{"formula": "Al9GdNi3", "sg": "R32, no. 155", "xc": "r2SCAN meta-GGA", "volume [Å³/atom]": 16.0, "experiment": "volume 16.26 Å³/atom (diffraction)"}
{"formula": "FeO3Ti", "sg": "R3c, no. 161", "xc": "CHGNet 0.3.0 (machine-learned potential)", "volume [Å³/atom]": 10.8, "experiment": "FeO3Ti (R-3): volume 10.53 Å³/atom (diffraction)"}